Calculated properties

With HSE06, we obtain for LiGe2N3 in Imm2 a theoretical min. direct gap of 3.39 eV. In experiments on LiGe2N3 (Cmc21), the band gap is 3.9 eV (powder, diffuse reflectance).

With HSE06, we obtain for Na2P2O3S3 in P1 a theoretical min. direct gap of 5.36 eV.